According to DFT-r2SCAN, TiSiC2 (space group P63mc) has a lowest optical phonon at the zone centre (negative if imaginary) of 107.1 cm⁻¹, a mean linear thermal expansion coefficient at 300 K of 2.516 10⁻⁶/K, a thermal expansion coefficient across the c axis at 300 K of 3.618 10⁻⁶/K, a thermal expansion coefficient along the c axis at 300 K of 0.311 10⁻⁶/K, a mean Grüneisen parameter at 300 K of 0.629 and a heat capacity at constant pressure at 300 K of 63.60 J/(mol K).
According to DFT-PBEsol, In1 V2 (space group I4/mmm, No. 139) has a lowest optical phonon at the zone centre (negative if imaginary) of 163.4 cm⁻¹, a mean linear thermal expansion coefficient at 300 K of 8.649 10⁻⁶/K, a mean Grüneisen parameter at 300 K of 1.508, a heat capacity at constant pressure at 300 K of 71.67 J/(mol K) and an entropy at 298.15 K of 88.86 J/(mol K).
According to PET-OMAD-S (machine-learned potential), Ge3 O8 Sn1 (space group Pmmm, No. 47) has a lowest optical phonon at the zone centre (negative if imaginary) of 78.91 cm⁻¹, a mean linear thermal expansion coefficient at 300 K of 5.640 10⁻⁶/K, a mean Grüneisen parameter at 300 K of 1.187, a heat capacity at constant pressure at 300 K of 217.2 J/(mol K) and an entropy at 298.15 K of 194.0 J/(mol K).
According to DFT-PBEsol, Al2 Ru1 Ti1 (space group P4/mmm, No. 123) has a lowest optical phonon at the zone centre (negative if imaginary) of 177.6 cm⁻¹, a mean linear thermal expansion coefficient at 300 K of 7.861 10⁻⁶/K, a mean Grüneisen parameter at 300 K of 1.358, a heat capacity at constant pressure at 300 K of 91.96 J/(mol K) and an entropy at 298.15 K of 102.48 J/(mol K).
At the PET-OMAD-S (machine-learned potential) level, Fe1 Mn3 (space group Pm$\bar{3}$m, No. 221) shows a lowest optical phonon at the zone centre (negative if imaginary) of 172.8 cm⁻¹, a mean linear thermal expansion coefficient at 300 K of 10.15 10⁻⁶/K, a mean Grüneisen parameter at 300 K of 2.280, a heat capacity at constant pressure at 300 K of 93.88 J/(mol K) and an entropy at 298.15 K of 109.80 J/(mol K).
According to DFT-r2SCAN, Sr2CaTe3 (space group P-3m1) has a lowest optical phonon at the zone centre (negative if imaginary) of 65.36 cm⁻¹, a mean linear thermal expansion coefficient at 300 K of 14.89 10⁻⁶/K, a thermal expansion coefficient across the c axis at 300 K of 15.02 10⁻⁶/K, a thermal expansion coefficient along the c axis at 300 K of 14.63 10⁻⁶/K, a mean Grüneisen parameter at 300 K of 1.450 and a heat capacity at constant pressure at 300 K of 149.04 J/(mol K).
According to DFT-r2SCAN, Al1 P1 S2 Se2 (space group P1, No. 1) has a lowest optical phonon at the zone centre (negative if imaginary) of 76.50 cm⁻¹, a mean linear thermal expansion coefficient at 300 K of 11.24 10⁻⁶/K, a mean Grüneisen parameter at 300 K of 0.548, a heat capacity at constant pressure at 300 K of 129.90 J/(mol K) and an entropy at 298.15 K of 171.78 J/(mol K).
At the PET-OMAD-S (machine-learned potential) level, cubic CsCdCl$_3$ (space group Pm$\bar{3}$m, No. 221) shows a lowest optical phonon at the zone centre (negative if imaginary) of 46.91 cm⁻¹, a mean linear thermal expansion coefficient at 300 K of 27.14 10⁻⁶/K, a mean Grüneisen parameter at 300 K of 1.950, a heat capacity at constant pressure at 300 K of 126.95 J/(mol K) and an entropy at 298.15 K of 236.50 J/(mol K).
According to DFT-PBEsol, Al5 Ta1 Ti2 (space group Pmmm, No. 47) has a lowest optical phonon at the zone centre (negative if imaginary) of 143.2 cm⁻¹, a mean linear thermal expansion coefficient at 300 K of 9.324 10⁻⁶/K, a mean Grüneisen parameter at 300 K of 1.498, a heat capacity at constant pressure at 300 K of 181.28 J/(mol K) and an entropy at 298.15 K of 194.96 J/(mol K).
According to DFT-PBEsol, B3 O6 Sb1 (space group C2, No. 5) has a lowest optical phonon at the zone centre (negative if imaginary) of 133.9 cm⁻¹, a mean electronic relative permittivity of 3.461, a mean linear thermal expansion coefficient at 300 K of 10.86 10⁻⁶/K, a mean Grüneisen parameter at 300 K of 0.469, a heat capacity at constant pressure at 300 K of 143.2 J/(mol K) and an entropy at 298.15 K of 143.1 J/(mol K).
According to DFT-PBEsol, Al2 As1 In2 Sb3 (space group P$\bar{4}$m2, No. 115) has a lowest optical phonon at the zone centre (negative if imaginary) of 30.13 cm⁻¹, a mean linear thermal expansion coefficient at 300 K of 4.527 10⁻⁶/K, a mean Grüneisen parameter at 300 K of 0.537, a heat capacity at constant pressure at 300 K of 188.00 J/(mol K) and an entropy at 298.15 K of 302.00 J/(mol K).
According to PET-OMAD-S (machine-learned potential), Ag2 As2 Ba1 Sr1 (space group P$\bar{3}$m1, No. 164) has a lowest optical phonon at the zone centre (negative if imaginary) of 59.17 cm⁻¹, a mean linear thermal expansion coefficient at 300 K of 16.92 10⁻⁶/K, a thermal expansion coefficient across the c axis at 300 K of 11.48 10⁻⁶/K, a thermal expansion coefficient along the c axis at 300 K of 27.81 10⁻⁶/K, a mean Grüneisen parameter at 300 K of 1.534 and a heat capacity at constant pressure at 300 K of 149.22 J/(mol K).
At the DFT-r2SCAN level, TiRuIrIn (space group F-43m) shows a lowest optical phonon at the zone centre (negative if imaginary) of 180.0 cm⁻¹, a mean linear thermal expansion coefficient at 300 K of 7.226 10⁻⁶/K, a mean Grüneisen parameter at 300 K of 1.940, a heat capacity at constant pressure at 300 K of 94.80 J/(mol K) and an entropy at 298.15 K of 124.92 J/(mol K).
In experiments on Fe1 H6 Mg2 (Fm-3m), the linear thermal expansion coefficient is 19.5 10⁻⁶/K (powder, 295 K, high-temperature X-ray diffraction). At the PET-OMAD-S (machine-learned potential) level, Fe1 H6 Mg2 (space group Fm$\bar{3}$m, No. 225) shows a lowest optical phonon at the zone centre (negative if imaginary) of 208.8 cm⁻¹, a mean linear thermal expansion coefficient at 300 K of 26.91 10⁻⁶/K, a mean Grüneisen parameter at 300 K of 2.182, a heat capacity at constant pressure at 300 K of 114.66 J/(mol K) and an entropy at 298.15 K of 95.40 J/(mol K).
At the DFT-PBEsol level, Au1 Hg2 In1 Te4 (space group I$\bar{4}$2m, No. 121) shows a lowest optical phonon at the zone centre (negative if imaginary) of 21.94 cm⁻¹, a mean linear thermal expansion coefficient at 300 K of 5.247 10⁻⁶/K, a mean Grüneisen parameter at 300 K of 0.598, a heat capacity at constant pressure at 300 K of 196.00 J/(mol K) and an entropy at 298.15 K of 409.36 J/(mol K).
According to PET-OMAD-S (machine-learned potential), Al3 Co2 Ru1 (space group P4/mmm, No. 123) has a lowest optical phonon at the zone centre (negative if imaginary) of 144.8 cm⁻¹, a mean linear thermal expansion coefficient at 300 K of 8.943 10⁻⁶/K, a mean Grüneisen parameter at 300 K of 1.658, a heat capacity at constant pressure at 300 K of 132.12 J/(mol K) and an entropy at 298.15 K of 134.28 J/(mol K).